- zirconium vanadium telluride Zr2VTe6 (C2/m, #12), freestanding sheet, 2 layers: PBEsol+DMFT Sommerfeld constant 62.091 mJ/(mol K²)
- LuNi2Ge2 (I4/mmm): PBEsol+DMFT Sommerfeld constant 8.990 mJ/(mol K²)
- Y-Hf-Al compound YHf3Al8 (R3m, #160): r²SCAN energy above the convex hull 30 meV per atom, E_coh 4.83 eV/atom, DOS at EF 0.36 per eV per atom, bare electronic specific heat coefficient γ 10.2 mJ/(mol K²), calculated density 6.52 g/cm^3, formation energy with SOC -0.499 eV/atom
- Co2Al5 (P63/mmc): r²SCAN equilibrium volume at 300 K 13.63 Å^3/atom, density ρ at T = 300 K 4.40 g/cm^3, static bulk modulus 138 GPa, bulk modulus at 0 K 135 GPa, bulk modulus at 300 K 133 GPa, Cp(300 K) 154.0 J/(mol K) [expt.: volume = 13.67 Å³/atom (diffraction), density = 4.329 g/cm³ (X-ray)]